compound	space group	case	theory	remark	result	lab value
ErTiSi	P4/nmm	-	DFT-r2SCAN	doubtful: the run may have ended in a false, metastable or unconverged electronic or spin state	electronic density of states near the Fermi level (within about 0.2 eV) 2.042 states/eV per atom; spin polarization P close to the Fermi level -79.73 %; maximum local spin moment 2.674 Bohr magnetons	ordered moment 8.4 μB (for Er, 2 K, neutron powder diffraction)
rhombohedral LaNiO$_{3}$	-	-	MVS	-	electronic density of states near the Fermi level (within about 0.2 eV) 0.387 states/eV per atom	-
Zr$_{2}$TiNbSi$_{4}$	Pm, No. 6	-	DFT-PBEsol	-	electronic density of states near the Fermi level (within about 0.2 eV) 0.436 states/eV per atom	-
MgY$_{2}$Cu$_{2}$	P4/mbm, No. 127	(100) surface plane, d$_{slab}$ = 3.8 Å	DFT-HSE06	doubtful	electronic density of states near the Fermi level (within about 0.2 eV) 0.620 states/eV per atom	-